Simulation summary

| compound | space group | system | method | remark | result | experimental value |
|---|---|---|---|---|---|---|
| LiVP2O7 | P21 | at 600 K | r²SCAN+U | - | frequency below which heat is carried in 100 nm grains (50%) 70 cm-1; frequency below which heat is carried in 100 nm grains (90%) 241 cm-1 | - |
| ScSbNi$_2$O$_6$ | R3 | -1.5% isotropic strain within the (11$\bar{2}$0) plane | r2SCAN | not the ground state | largest spin moment on one atom 1.672 μB; energy relative to the unstrained cell 4.862 meV/atom; mean in-plane stress, positive in tension -4.873 GPa | unstrained ScSbNi2O6 (trigonal corundum-related Ni3TeO6 type, R3): ordered moment = 1.87 μB (for Ni, 1.7 K, neutron powder diffraction) |
| Sc$_2$Ti$_2$MoAl$_3$ | I$\bar{4}$m2 | - | HSE06 | - | volume 17.3 Å³ per atom | - |
| Fe8Al18Si5 | R-3 | (21-31) surface, no spin | r2SCAN | may be polar | surface energy 1.55 J/m² | - |